compound & symmetry & case & expt. & theory & remark & result \\
\hline
Pd$_{5}$Cu & P4/mmm & - & - & EAM (force field) & without LO-TO splitting & highest-frequency Γ mode without LO–TO splitting 224 cm-1 \\
HfTa3N6 & P21/m & - & - & r2SCAN meta-GGA & - & density 12.29 g cm⁻³; energy of cohesion 7.27 eV atom⁻¹; DOS at the Fermi level 0.20 per eV per atom \\
Fe2Ni9As & P4/mmm & - & - & r2SCAN meta-GGA & - & calculated energy band gap 0.0 eV \\
LaPaN$_{2}$Te & I4mm & - & - & r2SCAN meta-GGA & - & number of electrons in occupied 5f states per Pa atom 1.6; centroid of the occupied Pa 5f PDOS (E$_{VBM}$ = 0) -1.80 eV; number of electrons in occupied 2p states per N atom 3.7; centroid of the occupied N 2p PDOS (E$_{VBM}$ = 0) -2.40 eV; number of electrons in occupied 5s states per Te atom 1.7; centroid of the occupied Te 5s PDOS (E$_{VBM}$ = 0) -10.25 eV \\
Ca$_{2}$PdAu & P4/mmm & - & - & r2SCAN meta-GGA & - & magnitude of C$_{Q}$(Pd) 10.8 MHz; highest Pd NQR frequency 3.25 MHz \\
ScMgZrIn & Pmmm & - & - & r2SCAN meta-GGA & - & ρ × λ (worst axis) 54.8 ×10⁻¹⁶ Ω m² \\
NiAlP & F-43m & - & - & DFT-LDA & - & lowest zone-centre optic mode frequency (negative when imaginary) 271.5 cm-1 \\
Cr$_{2}$Pt$_{9}$Ga & P4/mmm & - & - & r2SCAN meta-GGA & - & V$_{zz}$(Ga) 0.00 ×10²¹ V/m² \\
Ge$_{4}$P$_{5}$N$_{3}$ & R3 & - & - & r2SCAN meta-GGA & - & volume 14 Å³/atom \\
Na$_{5}$Pr$_{4}$Si$_{4}$O$_{16}$F & I-4 & - & - & r2SCAN meta-GGA & - & highest polar LO phonon frequency 1028 cm-1 \\
Gd3WO6Cl3 & P63/m & at 600 K & - & r2SCAN meta-GGA & - & median mean free path of heat-carrying phonons 8.3 nm; κ-weighted median phonon speed 2.5 km s⁻¹; median heat-carrier lifetime 3.3 ps \\
ScBiO4 & C2/c & on the lattice of YBiO4 & - & PET-OMat-S (machine-learned potential) & - & lowest zone-centre optic mode frequency (negative when imaginary) 86.05 cm-1 \\
potassium fluorotrioxochromate(VI) & P1 & - & - & r2SCAN meta-GGA & - & electron density-of-states effective mass 6.4 m_e; CB effective density of states at room temperature 4.1e+20 cm^-3; energy offset of the second conduction band from the first 0.02 eV; effective mass (holes) 18 m_e; hole density-of-states effective mass 18 m_e; valence band effective density of states N$_{v}$ at room temperature 1.9e+21 cm^-3 \\
Co$_{4}$NiCu$_{5}$ & P3m1 & - & - & HSE06 hybrid DFT & - & net spin moment 0.8 Bohr magnetons per atom \\
AlB2-type niobium diboride & - & bromine substitutional on boron, 25% Br doping & - & r2SCAN meta-GGA & - & lattice parameter along the a axis 3.221 Å; c-axis lattice parameter 4.522 Å; average bond length at the dopant site (3 nearest neighbors) 2.688 Å; lattice volume change on a per-atom basis 46.73 % \\
CaLaIr2 & Fm-3m & - & - & optB88-vdW & - & average DOS within approximately ±0.2 eV of the Fermi level 0.597 states/eV per atom; average Fermi velocity 6.084 10⁵ m/s \\
LiMnIn$_{2}$Br$_{5}$ & Cmc2$_{1}$ & - & - & r²SCAN+U+rVV10 shifted to the HSE06 gap & - & long-wavelength refractive index 2.19; high-frequency dielectric constant 4.79; real refractive index (589 nm) 2.34; long-wavelength refractive-index anisotropy 0.051; double refraction for 589 nm light 0.103; direct absorption onset at α = 1 μm⁻¹ 2.69 eV \\
cubic HfO$_{2}$(110) covered by orthorhombic Si$_{2}$N$_{2}$O(110) & - & - & - & r²SCAN+rVV10 with HSE06 band edges & - & valence band offset ΔE$_{v}$ (positive if lower in the substrate) 1.10 eV; conduction band offset ΔE$_{c}$ (positive if lower in the substrate) 2.32 eV \\
Sr$_{2}$PdZn$_{4}$Ga$_{3}$ & P-4m2 & - & - & r2SCAN meta-GGA & - & imaginary dielectric function ε$_{2}$ (interband only) at 0.5 eV 76; imaginary dielectric function ε$_{2}$ (interband only) at 0.75 eV 50; imaginary dielectric function ε$_{2}$ (interband only) at 1 eV 29; imaginary dielectric function ε$_{2}$ (interband only) at 1.25 eV 26; imaginary dielectric function ε$_{2}$ (interband only) at 1.5 eV 23; imaginary dielectric function ε$_{2}$ (interband only) at 2 eV 16 \\
BaPdIn$_{2}$ & Cmcm & - & - & r2SCAN meta-GGA & - & magnitude of C$_{Q}$(Pd) 122 MHz; highest Pd NQR frequency 36.5 MHz; V$_{zz}$(In) 8.73 ×10²¹ V/m²; EFG asymmetry (In) 0.15; magnitude of C$_{Q}$(In) 163 MHz; highest In NQR frequency 27.1 MHz \\
Sc$_{2}$Hf$_{3}$N$_{4}$ & P-3m1 & - & - & r2SCAN meta-GGA & - & volume 13 Å³/atom \\
SrBeF4 & I41/amd & (100) surface & - & r2SCAN meta-GGA & - & surface energy per unit area 0.4 J m-2 \\
Cs$_{2}$CdF$_{5}$ & P4/mmm & - & - & r2SCAN meta-GGA & - & calculated energy band gap 0.0 eV \\
phenacite (beryllium orthosilicate) & - & at a temperature of 600 K & - & r2SCAN meta-GGA & - & 3rd-order/2nd-order force ratio in percent for thermal displacements with classical statistics 18; percentage of the inverse lifetime of heat-carrying phonons due to four-phonon collisions 6; percentage of κ$_{lat}$ carried by phonon coherences 6 \\
Si$_{2}$Ge$_{3}$C & Imm2 & at p = 10 GPa & - & GGA-PBEsol & - & lowest zone-centre optic mode frequency (negative when imaginary) 65.10 cm-1 \\
Pr$_{3}$Sb$_{5}$O$_{12}$ & I-43m & - & - & r2SCAN meta-GGA & - & high-frequency dielectric constant 4.51; lattice contribution to the static dielectric constant 15.4; index of refraction (n) 2.12; birefringence Δn 0.000; sub-gap reflectivity R 0.129; electronic contribution to the polarizability 44.1 Å³ per formula unit \\
ScMoN$_{3}$ & Ama2 & +4.5% equibiaxial strain in (100), other strain components zero & - & r²SCAN+rVV10 & - & E$_{strained}$ − E$_{unstrained}$ 41.50 meV/atom; mean in-plane stress (negative in compression) 9.921 GPa \\
C$_{24}$H$_{36}$F$_{3}$NO$_{2}$ & P1 & - & - & r²SCAN+rVV10 & - & C$_{44}$ 3.7 GPa; C$_{55}$ 7.7 GPa; C$_{66}$ 5.2 GPa; C$_{14}$ 0.7 GPa; C$_{15}$ 0.1 GPa; C$_{16}$ 0.8 GPa \\
Mn$_{9}$Fe$_{4}$O$_{24}$ & Cm & - & - & r²SCAN+U & - & mean atoms-in-molecules (AIM) charge on Mn 1.98 e; mean atoms-in-molecules (AIM) charge on Fe 1.89 e; mean atoms-in-molecules (AIM) charge on O -1.06 e \\
ScFeP & P-62m & - & - & r2SCAN meta-GGA & - & Sc 3d projected DOS at the Fermi level (states/eV per Sc atom) 0.33; Fe 3d projected DOS at the Fermi level (states/eV per Fe atom) 0.62; P 3p projected DOS at the Fermi level (states/eV per P atom) 0.081 \\
TaWV$_{2}$Se$_{8}$ & Imm2 & scandium substitutional on vanadium, substituted fraction x = 1/4 & - & rVV10 & - & average DOS within approximately ±0.4 eV of the Fermi level 0.585 states/eV per atom; spin polarisation of the electronic states near the Fermi level 19.91 %; M$_{tot}$ per cell 2.417 μB; highest spin magnetic moment among all atomic sites 0.819 μB \\
lanthanum orthoniobate & P2/c & - & LaNbO4 (monoclinic fergusonite, C2/c): band gap 4.35 eV (powder, UV-vis diffuse reflectance) & HSE06 hybrid DFT & - & calculated energy band gap 4.9 eV \\